First-principles data

* BaHfS3 in R-3: r²SCAN+rVV10 electron density of states mass 3.3 m_e, effective density of conduction states at 300 K 1.5e+20 per cm³, distance to the next conduction band 0.39 eV, hole mass 1.4 m_e, hole density of states mass 3.7 m_e, effective density of valence states at 300 K 1.8e+20 per cm³
* TaW4Ru4 in I4/mmm: r²SCAN+rVV10 density of states within about 0.2 eV of the Fermi level 0.883 states/eV per atom
* larnite (Ca2SiO4), substitutional Cl impurity at the O site, site 4e at 0.15 0.17 0.14, in the growth that favours it most: r²SCAN with HSE06 band edges formation energy with Fermi level in mid gap 1.51 eV
* Ni2PtO4 in Cmmm: r²SCAN+U largest atomic moment 1.69 μB, magnetisation 0.00 T, lead of parallel spins over the best other order -84 meV per magnetic atom
* MgRuAs in Pnma: DFT (r2SCAN) interband ε2 (3 eV) 13, interband ε2 (5 eV) 7.8
* InAl2N3 in Cc: DFT (r2SCAN) volume 12 Å³ per atom
* corundum-type In2S3: DFT (r2SCAN) static dielectric constant 19; vs observed: In2S3 (β, I41/amd): static permittivity 13.5 (300 K, n-type)
* Sn3PbSi in R3m: SevenNet-l3i5 (machine-learned potential) bulk modulus 35 GPa
* NiAs-type TiSb in P63/mmc, (10-12) surface, ending in Sb over 2 Ti: DFT (r2SCAN) outer atoms move out from slab middle (Sb) 0.12 Å
* RbAgC2 in P4/mmm: hybrid DFT (HSE06) computed smallest direct gap 3.876 eV, shear modulus (Hill average) 12.93 GPa, Young's modulus (Hill average) 33.42 GPa, elastic constant C11 24.90 GPa, elastic constant C12 11.68 GPa, elastic constant C13 1.61 GPa
* Rb3C6F2 in P-3m1: DFT (r2SCAN) shear modulus 43 GPa, Young's modulus 106 GPa
* Y3CTe in Cmcm: DFT (r2SCAN) bulk modulus 74 GPa
* C9H27Si3Sn in R32: r²SCAN+rVV10 nearest neighbours (C–H) 1.09 Å, nearest neighbours (Si–C) 1.88 Å, nearest neighbours (Sn–Si) 2.59 Å
* BaNiGe in Pnma: DFT (r2SCAN) density 5.90 g/cm³, energy above competing phases -40 meV/atom, cohesive energy 4.07 eV/atom, states at Fermi level 0.65 per eV per atom
* Cu2CdSnSSe3 in Cm: optPBE-vdW lowest optical phonon at the zone centre (negative if imaginary) 44.01 cm⁻¹
* C10H10N4O3 in C2: r²SCAN+rVV10 electrons per atom (filled shells, N 2p) 3.2, band centre from the valence band top (filled shells, N 2p) -5.32 eV
* Sc2NiPt9 in P4/mmm: DFT (r2SCAN) magnetic moment 0.0 μB per atom
* C32H26N2 in P-1: r²SCAN+rVV10 electron effective mass 7.40 electron masses
* Mg2V2O7 in P-1: DFT (r2SCAN) highest phonon frequency 1052 cm-1, highest longitudinal phonon frequency at gamma 1051 cm-1, mean phonon frequency 412 cm-1, Debye temperature of the mean phonon frequency 790 K, widest phonon gap 126 cm-1, zero point energy 76.6 meV/atom
* LiYAsH in P4/nmm, (112)-oriented surface: r²SCAN+rVV10 surface ionization energy 4.0 eV
* spinel HgIn2S4, on the r2SCAN structure: HISS computed least direct gap 2.23 eV; vs observed: smallest direct gap 1.75 eV (optical reflection)
* stillwellite-type CaBPO5: DFT (r2SCAN) energy above hull 0.0 meV/atom, cohesive energy 6.10 eV/atom, density 3.16 g/cm³; vs observed: density 3.106 g/cm³ (hexagonal)
* LaZrNbO6 in P312: DFT (r2SCAN) lowest optical phonon at the zone centre (negative if imaginary) 61.24 cm⁻¹, mean electronic relative permittivity 4.380, long-wavelength refractive index (mean over directions) 2.093, birefringence (extraordinary less ordinary index) -0.197
* Mg2GeSe4 in Pnma, on the r2SCAN structure: hybrid DFT (HSE06) computed least direct gap 2.57 eV; vs observed: band gap 2.02 eV (orthorhombic, single crystal)
* Tl5Se2Br in I4/mcm: r²SCAN+rVV10 elastic constant (C11) 50.9 GPa, elastic constant (C12) 24.0 GPa, elastic constant (C13) 15.8 GPa, elastic constant (C33) 41.6 GPa, elastic constant (C44) 11.9 GPa, elastic constant (C66) 14.9 GPa
* HfZr2Ir2CuAl3 in Amm2: DFT (r2SCAN) resistivity times mean free path along worst axis 126 ×10⁻¹⁶ Ω m²
* AuCl in I41/amd, substitutional Se impurity at the Cl site: hybrid DFT (HSE06) transition level above valence band (0/-1) 1.15 eV, transition level below conduction band (0/-1) 1.00 eV
* RbBrO3 in R3m: DFT (r2SCAN) (remark: signs depend on the cell's orientation) ions' part of the Pockels coefficient (r33) -1.33 pm/V, ions' part of the Pockels coefficient (r51) 0.01 pm/V, ions' part of the Pockels coefficient (r13) 0.20 pm/V, ions' part of the Pockels coefficient (r22) -0.03 pm/V
* CrPt6Ag in P4/mmm: r²SCAN with spin–orbit coupling magnetic anisotropy constant -5.30 MJ/m³, magnetic anisotropy energy -4.0 meV per magnetic atom
* CoPt3O6 in Cmmm: PBEsol+DMFT at 600 K magnetic ions' share of the states at the poorer edge of the gap by DMFT, taken as 0 if there is no gap or a wide band sets it 0.00 %
* Cd2Hg2ZnSe5 in I-4m2, (100) surface, 4.2 Å film: DFT (PBEsol) computed smallest direct gap 1.373 eV
* W5Mo7 in P2/m, +2% biaxial strain in the (001) plane: DFT (r2SCAN) reflectance at 589 nm 57.65 %, refractive index at 193 nm 1.071